Simulation summary

- As2CaPd5 (Immm, no. 71): DFT-r2SCAN permittivity at 633 nm (ε1) -1.3, permittivity at 633 nm (ε2) 15
- HgGeSe (P21/m): r2SCAN+rVV10 (remark: metallic, and in good metals electrons carry most of the heat) bulk over shear modulus 2.63, longitudinal sound speed 2.35 km/s, transverse sound speed 1.18 km/s, mean sound speed 1.33 km/s, Debye temperature 136 K, minimum lattice thermal conductivity 0.31 W/(m K)
- Co2Sn2Sr (I4/mmm, no. 139): DFT-PBEsol density of states within about 0.2 eV of the Fermi level 0.749 states/eV per atom
- Br2PdS4Se2 (P-1, no. 2): r2SCAN+rVV10 shifted to the HSE06 gap calculated onset above band gap 0.21 eV, onset of direct absorption at 10 per μm 2.89 eV, direct absorption at 589 nm 0.00 per μm, efficiency of an ideal solar cell 0.5 μm thick by direct absorption 15.7 %
- GaAs0.8125P0.1875/In0.375Al0.625As0.25P0.75 on AlP0.6875Sb0.3125(001): HSE06 + spin-orbit coupling electron barrier from the first layer into the second 0.070 eV, hole barrier from the first layer into the second 0.616 eV, calculated first layer's gap 1.374 eV, calculated second layer's gap 2.060 eV
- sodium hexafluoroplumbate (P4_2/mnm, no. 136): r2SCAN shifted to the HSE06 gap refractive index at 589 nm (across c) 1.46, refractive index at 589 nm (along c) 1.48
- bixbyite In2O3 (Ia-3), C on O's site next to Si on In's site: DFT-HSE06 (remark: C_O–Si_In(+3) has rearranged away from the named sites) net spin moment (charge +3) 0 μB
- P63/mmc Mg(10-10) on C2/c BeP2(11-1): r2SCAN+rVV10 with HSE06 band edges (remark: this method failed a lab check: a barrier's change between two metals on one substrate) electron barrier 0.59 eV, hole barrier 0.96 eV
- tungsten trioxide (R-3c, no. 167): DFT-HSE06 calculated least direct gap 2.15 eV, calculated band gap with spin-orbit coupling 2.02 eV, calculated least direct gap with spin-orbit coupling 2.05 eV [lab value: WO3 (P21/c): smallest direct gap 3.5 eV (direct optical gap, photoelectrochemical); WO3 (phase not stated): band gap 2.8 eV (orthorhombic)]
- SrMgCu2Ge2 (P-3m1): DFT-r2SCAN density of states within about 0.2 eV of the Fermi level 0.398 states/eV per atom, Drude plasma energy (mean over directions) 4.728 eV, Drude plasma energy (in the basal plane) 5.008 eV, Drude plasma energy (along c) 4.112 eV, resistivity times mean free path, ρλ (mean over directions) 14.75 10⁻¹⁶ Ω m², resistivity times mean free path, ρλ (in the basal plane) 13.54 10⁻¹⁶ Ω m²
- InSe3Si (P-31m, no. 162), P_Se defect: r2SCAN+rVV10 with HSE06 band edges unpaired electrons (charge +1) 0.00, unpaired electrons (charge 0) 1, unpaired electrons (charge -1) 0.00
- CoK2O12P4 (Cc, no. 9): r2SCAN+U energy of formation -2.40 eV per atom
- RbI2 (C2/m), on the lattice of CsI2: RS-DDH calculated band gap 3.38 eV
- Pd4Si4Zr3 (Immm, no. 71): DFT-r2SCAN volume 16.1 Å³ per atom
- HfSn2PtS8 (C2/m), -1.5% biaxial strain in the (100) plane: DFT-PBEsol (remark: without LO-TO splitting) top optical phonon 333 cm⁻¹
- Y2TeS (R3m), (11-20) surface, 9.9 Å film: BLYP work function 3.00 eV
- Ga2S2Se2Sr (Cccm, no. 66), holes: r2SCAN + spin-orbit coupling Seebeck coefficient at 900 K (doping 1e+18 per cm³) 701 μV/K, Seebeck coefficient at 900 K (doping 1e+19 per cm³) 502 μV/K, Seebeck coefficient at 900 K (doping 1e+20 per cm³) 306 μV/K, Seebeck coefficient at 900 K (doping 1e+21 per cm³) 128 μV/K
- AlPd2SbZr2 (I-42d, no. 122): DFT-r2SCAN bulk over shear modulus 2.14, longitudinal sound speed 5.34 km/s, transverse sound speed 2.87 km/s, mean sound speed 3.20 km/s, Debye temperature 347 K, minimum lattice thermal conductivity 0.82 W/(m K)
- BRh15Sc5 (P4/mmm, no. 123): DFT-r2SCAN calculated band gap 0.00 eV
- ordered ScZn0.75Mg0.25 (R-3m, no. 166): DFT-PBEsol bulk modulus 73 GPa
- TaFe2Ni9 (P4/mmm): DFT-r2SCAN field gradient Vzz (Ta) 1.10 ×10²¹ V/m², field gradient's asymmetry (Ta) 0.00, quadrupole coupling size (Ta) 84.5 MHz, highest NQR line (Ta) 18.1 MHz, field gradient Vzz (Fe) -0.23 ×10²¹ V/m², field gradient's asymmetry (Fe) 0.00
- CCoY2Zn (P4/mmm, no. 123): DFT-r2SCAN (remark: The state that began with all its spins parallel has lost its moments, and lies 50 meV per spin above this order in r2SCAN, which is far less than parallel spins do in the model. So its spins don't follow the model, and none of these values can be relied on) mean spins with what they induce (Co) 0.85 μB
- YPdF5 (P-1): DFT-r2SCAN mean phonon frequency (Y) 190 cm-1, mean phonon frequency (Pd) 183 cm-1, mean phonon frequency (F) 279 cm-1
- Ca8In2Pd (C2/m, no. 12): DFT-r2SCAN field gradient Vzz (Pd) 4.38 ×10²¹ V/m², field gradient's asymmetry (Pd) 0.08, quadrupole coupling size (Pd) 69.8 MHz, highest NQR line (Pd) 20.9 MHz, field gradient Vzz (In) -8.06 ×10²¹ V/m², field gradient's asymmetry (In) 0.37
- Cd2HgMgSe4(110) (I-42m, no. 121): r2SCAN+rVV10 surface energy 0.47 J/m²
- Ba2GaO6Sb (Fm-3m, no. 225): DFT-r2SCAN (remark: without LO-TO splitting) top optical phonon 729 cm⁻¹
- Hg2MgSSe2 (Cmc2_1, no. 36): HSE06 + spin-orbit coupling undoped conductivity over relaxation time (a, 900 K) 0.0030 ×10¹⁸ per Ω m s, undoped conductivity over relaxation time (b, 900 K) 0.0029 ×10¹⁸ per Ω m s, undoped conductivity over relaxation time (c, 900 K) 0.0029 ×10¹⁸ per Ω m s
- BS (P-3m1): r2SCAN+rVV10 bulk modulus 58 GPa [lab value: BS (rhombohedral r-BS, R-3m): bulk modulus 42.2 GPa (powder, 300 K, synchrotron X-ray diffraction in diamond anvil cell)]
- zircon-type ScPO4 (I41/amd): DFT-r2SCAN highest phonon frequency 1203 cm-1, highest longitudinal phonon frequency at gamma 1203 cm-1, mean phonon frequency 506 cm-1, Debye temperature of the mean phonon frequency 970 K, widest phonon gap 295 cm-1, zero point energy 94.1 meV/atom
- AgCeNaS3 (P2_1/m, no. 11): DFT-r2SCAN band centre from the valence band top (filled shells, S 3p) -1.99 eV
- AgAsGa2Se2 (I-4m2, no. 119), Se_As defect, in the growth environment that most promotes this defect: r2SCAN+rVV10 with HSE06 band edges formation energy with Fermi level in mid gap 0.35 eV
- In2S3TeZn (P1, no. 1): r2SCAN and r2SCAN+rVV10 electronic permittivity 6.42, ionic permittivity 3.46, refractive index 2.53, birefringence 0.043, reflectance below the gap 0.188, electronic polarisability 28.1 Å³ per formula unit